Computed values

[r²SCAN] Al₉Ba₂ in Cmcm, #63: formation energy = -0.23 eV/atom
[HSE06] Al₅As₃Se₃ in Pm, #6, neutral point defect Asᵢ, 33-atom cell, from the pure elements (remark: doubtful: it includes the strain energy of another functional's geometry): formation energy = 2.32 eV
[HSE06+D3] PbCdCs₂ in Cmcm, #63: bulk modulus in HSE06 = 13 GPa, shear modulus in HSE06 = 6 GPa, Young's modulus in HSE06 = 15 GPa, mean sound speed = 1.14 km/s, shear modulus of the softest plane and direction = 2.6 GPa
[r²SCAN] α-Y₂NCl₃, at 300 K: cubic forces at classical thermal displacements percent of harmonic = 15, four phonon percent of heat carrying phonons scattering = 11, tunnelling percent of conductivity = 20
[GGA-PBEsol] CdAuNaSiS₂Se₂ in P1, #1, on the lattice of NaAgCdSiS2Se2: lowest optical phonon at the zone centre (negative if imaginary) = 32.85 cm⁻¹, mean electronic relative permittivity = 6.760, long-wavelength refractive index (mean over directions) = 2.600
[r2SCAN+rVV10] CuY₆Te₅ in C2/m, #12: field gradient Vzz (Cu) = 1.06 ×10²¹ V/m², field gradient's asymmetry (Cu) = 0.75, quadrupole coupling size (Cu) = 5.65 MHz, highest NQR line (Cu) = 3.08 MHz
[rMS-RPBEl] Si2CGe in C2, (100) surface, 12.0 Å film: surface electron affinity = 4.55 eV
[HSE06] InCu₄La in F4̄3m, #216: calculated band gap = 0.33 eV
[HISS] Ti₂LaSi₂N in I4/mmm, #139: volume = 17.3 Å³/atom
[r²SCAN] VCrB2 in Pm: density = 6.019 g/cm³, mean distance to the nearest neighbour = 1.981 Å
[AM05] AgPtK₅O₂ in P4/mmm, #123: calculated band gap = 0.00 eV
[r2SCAN shifted to the HSE06 gap] IrCoZr₂Sb₂ in Pm, #6: calculated onset above band gap = 0.65 eV, onset of direct absorption at 10 per μm = 2.41 eV, direct absorption at 589 nm = 1.4 per μm, efficiency of an ideal solar cell 0.5 μm thick by direct absorption = 15.0 %
[r²SCAN] Ba(OCN)I in Pnma: volume = 23.9 Å³/atom; vs lab value: volume 23.53 Å³/atom (298 K, diffraction)
[r²SCAN] PtNiZr₂ in Amm2, #38: plasma frequency = 3.75 eV, rms Fermi velocity = 4.62 ×10⁵ m/s, resistivity times mean free path = 16.9 ×10⁻¹⁶ Ω m², lowest plasma frequency = 3.35 eV, highest plasma frequency = 4.35 eV, resistivity times mean free path along best axis = 12.4 ×10⁻¹⁶ Ω m²
[r²SCAN] AlZnCu in Imm2, #44: electrons per atom (filled shells, Cu 3d) = 9.7, band centre from the Fermi level (filled shells, Cu 3d) = -3.97 eV, electrons per atom (filled shells, Zn 3d) = 9.9, band centre from the Fermi level (filled shells, Zn 3d) = -8.19 eV, electrons per atom (filled shells, Al 3p) = 2.9, band centre from the Fermi level (filled shells, Al 3p) = -4.48 eV
[r2SCAN+U] A-site-ordered perovskite Fe₄Cu₃ErO₁₂: mean on site force constant (Er) = 92 N/m, mean on site force constant (Cu) = 360 N/m, mean on site force constant (Fe) = 248 N/m, mean on site force constant (O) = 207 N/m
[SevenNet-l3i5 (machine-learned potential)] SnCd₆O₈ in Fm3̄m, #225: shear modulus (Hill average) = 39.87 GPa, Young's modulus (Hill average) = 106.9 GPa, elastic constant C11 = 160.4 GPa, elastic constant C12 = 87.35 GPa, elastic constant C44 = 42.27 GPa, Poisson's ratio (Hill average) = 0.341
[r2SCAN+rVV10] SnAlAgSe₄ in I4̄, #82, at 600 K: cubic forces at classical thermal displacements percent of harmonic = 27, four phonon percent of heat carrying phonons scattering = 29, tunnelling percent of conductivity = 12
[r2SCAN+rVV10] Mg(NH3)2Cl2 in Imma: gap slope with pressure = 125 meV/GPa, calculated gap slope with log volume = -3.06 eV, calculated least direct gap slope with log volume = -3.06 eV, hydrostatic bulk modulus = 24.5 GPa
[r2SCAN+rVV10] GdCsS₂ in R3̄m, #166: electron density of states mass = 1.0 m_e, effective density of conduction states at 300 K = 2.6e+19 per cm³, distance to the next conduction band of its spin = 0.32 eV, hole mass = 1.1 m_e, hole density of states mass = 2.0 m_e, effective density of valence states at 300 K = 7e+19 per cm³
[r2SCAN+rVV10 shifted to the HSE06 gap] Ba3As2 in P-3m1: refractive index at long wavelengths = 2.89, electronic permittivity = 8.34, refractive index at 589 nm = 3.18, birefringence at long wavelengths = 0.126, birefringence at 589 nm = 0.294, onset of direct absorption at 1 per μm = 1.09 eV
[r²SCAN] ZnCO₃ (zinc(II) carbonate) in Pnma, #62: nearest neighbours (C–O) = 1.28 Å, nearest neighbours (Zn–O) = 2.07 Å
[r²SCAN] Zn₆AgIr in Pmm2, #25: field gradient Vzz (Ag) = -3.22 ×10²¹ V/m², field gradient's asymmetry (Ag) = 0.50
[r²SCAN] FeRbTe₂ in C2/c, #15: Neel temperature = 342 K, mean field temperature = 1480 K, Curie Weiss temperature = -1620 K